Simulation summary

Formula & Symmetry & Theory & Remark & Result & experimental value \\
\hline
rhombohedral GeSe & - & GW (G0W0@PBE) & doubtful: the step to a band edge, which was taken from another method's bands, may not hold here & calculated lowest direct bandgap 0.242 eV & GeSe (Pnma): smallest direct gap = 1.15 eV (single crystal, room-temperature absorption) \\
Na2CdIrO4 & P2/m, monoclinic & HSE06 hybrid DFT & - & calculated energy gap 1.17 eV & - \\